Simulation summary

DFT (PBE) run on nickel monosulfide in No. 216 finished: volume per atom = 16.1 Å³ per atom [experimental value: NiS (R3m): volume = 13.96 Å³/atom (diffraction)]